Calculations on NaNbO3 [R3c] with DFT (r2SCAN) yield an electronic part of the relative permittivity (εel) of 4.78, a lowest optical phonon frequency at Γ of 101 cm-1, a highest zone-centre vibrational frequency including the LO shift of 916 cm-1 and a mean polar phonon frequency of 154 cm-1. Calculations on PrTa3O9 [Cmmm, No. 65] with DFT (r2SCAN) yield an electronic part of the relative permittivity (εel) of 4.76, a lowest optic-mode frequency ω_opt,min of -77 cm-1, a highest zone-centre vibrational frequency including the LO shift of 994 cm-1, a highest principal index of refraction of 2.20 and a maximum principal value of the tantalum Born effective charge tensor of 8.78 e. Calculations on BaCaF4 [Cmc2_1, No. 36] with DFT (r2SCAN) yield an electronic part of the relative permittivity (εel) of 2.18, a lowest optical phonon frequency at Γ of 68 cm-1, a highest zone-centre vibrational frequency including the LO shift of 511 cm-1 and a mean polar phonon frequency of 105 cm-1. With DFT (r2SCAN), we obtain for RbScSe2 [R-3m, No. 166] an electronic part of the relative permittivity (εel) of 5.73, a lowest optic-mode frequency ω_opt,min of 77 cm-1, a highest zone-centre vibrational frequency including the LO shift of 291 cm-1, a highest principal index of refraction of 2.52 and a maximum principal value of the scandium Born effective charge tensor of 4.43 e. With DFT (r2SCAN), we obtain for RbNaZnTe2 [Cccm, No. 66] an electronic part of the relative permittivity (εel) of 4.90. With DFT (r2SCAN), we obtain for beta-B2O3 [Cmc2_1, No. 36] an electronic part of the relative permittivity (εel) of 2.90. With DFT (r2SCAN), we obtain for TlScOF2 [P4/mmm, No. 123] an electronic part of the relative permittivity (εel) of 4.16, a lowest optic-mode frequency ω_opt,min of 25 cm-1, a highest zone-centre vibrational frequency including the LO shift of 679 cm-1, a highest principal index of refraction of 2.13 and a maximum principal value of the scandium Born effective charge tensor of 6.02 e. With DFT (r2SCAN), we obtain for ScOAt [Pmmn, No. 59] an electronic part of the relative permittivity (εel) of 5.19. With DFT (r2SCAN), we obtain for Na3Sm2(BO3)3 [Amm2] an electronic part of the relative permittivity (εel) of 3.00, a lowest optical phonon frequency at Γ of 45 cm-1, a highest zone-centre vibrational frequency including the LO shift of 1402 cm-1 and a mean polar phonon frequency of 141 cm-1. With DFT (r2SCAN), we obtain for AgInGeS4 [I-4] an electronic part of the relative permittivity (εel) of 6.09, a lowest optic-mode frequency ω_opt,min of 54 cm-1, a highest zone-centre vibrational frequency including the LO shift of 400 cm-1 and a frequency of Ag vibrating in phase with its periodic images of 84 cm-1. With DFT (r2SCAN), we obtain for NaN5 [Amm2, No. 38] an electronic part of the relative permittivity (εel) of 2.14, a lowest optic-mode frequency ω_opt,min of -110 cm-1 and a highest zone-centre vibrational frequency including the LO shift of 1272 cm-1. With DFT (r2SCAN), we obtain for YPtSb [F-43m, No. 216] an electronic part of the relative permittivity (εel) of 17.91, a lowest optical phonon frequency at Γ of 125 cm-1 and a phonon ω_max of 187 cm-1. Calculations on KBe2Br3Cl2 [C2, No. 5] with DFT (r2SCAN) yield an electronic part of the relative permittivity (εel) of 2.87. Calculations on Cs3GaF6 [I4/m, No. 87] with DFT (r2SCAN) yield an electronic part of the relative permittivity (εel) of 2.24, a lowest optical phonon frequency at Γ of 32 cm-1 and a highest zone-centre vibrational frequency including the LO shift of 524 cm-1. With DFT (r2SCAN), we obtain for ZnAl2SiP4 [P-42m, No. 111] an electronic part of the relative permittivity (εel) of 8.26. Calculations on BaHf(BO3)2 [R-3] with DFT (r2SCAN) yield an electronic part of the relative permittivity (εel) of 3.22. Calculations on BaC4O4 [I4_1/a, No. 88] with DFT (r2SCAN) yield an electronic part of the relative permittivity (εel) of 3.20, a lowest optical phonon frequency at Γ of 78 cm-1 and a highest zone-centre vibrational frequency including the LO shift of 1814 cm-1. With DFT (r2SCAN), we obtain for anatase TiO2 [I4_1/amd, No. 141] an electronic part of the relative permittivity (εel) of 6.01, a lowest optical phonon frequency at Γ of 137 cm-1 and a highest zone-centre vibrational frequency including the LO shift of 860 cm-1. Experiment gives it an electronic permittivity of 6.25 (anatase, at 600 nm). Calculations on cinnabar-type HgO with DFT (r2SCAN) yield an electronic part of the relative permittivity (εel) of 5.72. Calculations on RbTaOCl4 [C2, No. 5] with DFT (r2SCAN) yield an electronic part of the relative permittivity (εel) of 3.37. Calculations on CdInGaTe4 [I-4, No. 82] with DFT (r2SCAN) yield an electronic part of the relative permittivity (εel) of 8.74. Calculations on RbOH [Cmc21] with DFT (r2SCAN) yield an electronic part of the relative permittivity (εel) of 2.47, a lowest optical phonon frequency at Γ of 61 cm-1 and a highest zone-centre vibrational frequency including the LO shift of 3578 cm-1. With DFT (r2SCAN), we obtain for cristobalite-type BPO4 an electronic part of the relative permittivity (εel) of 2.56. When it is measured, the electronic permittivity is 2.7 (tetragonal I-4, single crystal, in the basal plane, 300 K, FTIR reflectivity). Calculations on SrIF [P6_3/mmc, No. 194] with DFT (r2SCAN) yield an electronic part of the relative permittivity (εel) of 3.40, a lowest optic-mode frequency ω_opt,min of 55 cm-1 and a phonon ω_max of 318 cm-1.